La2STeH2 in P-3m1 by hybrid DFT (HSE06) => theoretical energy band gap 2.50 eV
Tl2TeBr6 in P4/mnc, at the r2SCAN+rVV10 geometry by PBEsol with ACBN0's U's => theoretical energy band gap 2.53 eV; vs observed: optical gap = 2.06 eV (optical)
K2AgVS4 in Fddd, at the r2SCAN+rVV10 geometry by DD-RSH-CAM with spin-orbit coupling => theoretical energy band gap 3.28 eV
In3AlN4H2Cl2 in P21/m by HSE06+D3 => theoretical energy band gap 1.71 eV
PbZn3Se4 in P-43m by HISS+SOC => theoretical energy band gap 1.05 eV
Sc3GeN2 in P63/mmc by hybrid DFT (HSE06) => theoretical energy band gap 0.00 eV
As2Sb2S3 in R-3m by HISS => theoretical energy band gap 0.00 eV
KTlSe in R3m, start: r²SCAN by GW (G0W0@r2SCAN) => theoretical energy band gap 2.35 eV
ZnY2SiN4 in I-42m, at the lattice parameters of ZnY2GeN4 by r2SCANh => theoretical energy band gap 1.69 eV
Bi2CuPdO6 in P21/c by r2SCAN+U => theoretical energy band gap 0.68 eV
Zr16C8Te7I in P-6m2 by DFT (r2SCAN) => theoretical energy band gap 0.00 eV
Na2GeMoN4 in I-4 by DD-r2SCANH => theoretical energy band gap 3.50 eV
GaBN2 in P-4m2, +2% [110] uniaxial strain by SCAN => theoretical energy band gap 3.55 eV
RbTi5Se8 in C2/m by DFT (r2SCAN) => theoretical energy band gap 0.00 eV
LiTl2VCl6 in C2/m by hybrid DFT (HSE06) => theoretical energy band gap 2.84 eV
Ba4Mg4AsP3O2 in Amm2, -4.5% biaxial strain parallel to (010), zero out-of-plane strain by hybrid DFT (HSE06) => theoretical energy band gap 0.62 eV
Cs5As3O10 in C2/c by hybrid DFT (HSE06) => theoretical energy band gap 5.32 eV
Li2ZnSiSe2S2 in C2 by DFT-PBEsol => theoretical energy band gap 2.93 eV
xenon in P63/mmc, at 1.5 GPa by EV93 => theoretical energy band gap 7.23 eV; vs observed: Xe (fcc, Fm-3m) at ambient pressure: band gap = 9.3 eV
kotoite (magnesium orthoborate) by r2SCAN+rVV10 => theoretical energy band gap 6.20 eV
double perovskite lanthanum magnesium titanate, at the r²SCAN equilibrium geometry by hybrid DFT (HSE06) => theoretical energy band gap 4.93 eV
ZrSbH in P4/nmm by HSE06 with spin-orbit coupling => theoretical energy band gap 0.00 eV
Sn2ClF3 in P213 by an optimally tuned hybrid with spin-orbit coupling => theoretical energy band gap 5.60 eV
LaTaN2O in Fmmm, biaxial ε_∥ = +1.5%, (100) plane by B3PW91 => theoretical energy band gap 1.99 eV; vs observed: unstrained LaTaN2O (monoclinic perovskite, C2/m): band gap = 1.95 eV (powder, UV-vis diffuse reflectance)
cadmium tin phosphide chalcopyrite, shear strain of +4.5% between the [110] and [001] directions by DFT (r2SCAN) => theoretical energy band gap 0.65 eV; vs observed: unstrained CdSnP2 (chalcopyrite, I-42d): band gap = 1.17 eV (direct, lowest interband transition A)
LaAgO in P4/nmm by MS1 => theoretical energy band gap 0.00 eV
Cd2HgSeTe2 in I-4m2 by DFT-PBEsol => theoretical energy band gap 0.00 eV
Al4AsSbBi2 in P2/m, at 2 GPa by DFT (LDA) => theoretical energy band gap 0.00 eV
SrScSi4N7 in P63mc by DFT (r2SCAN) => theoretical energy band gap 3.56 eV
ZnMo6Te6 in C2 by hybrid DFT (HSE06) => theoretical energy band gap 0.00 eV
PtNi2Ge4 in R-3m by hybrid DFT (HSE06) => theoretical energy band gap 0.00 eV
AlCu in P6/mmm, +2.4% [1-100] uniaxial strain by HSEsol => theoretical energy band gap 0.00 eV; vs observed: unstrained AlCu (body-centered orthorhombic): band gap = 0 eV (metallic, no gap)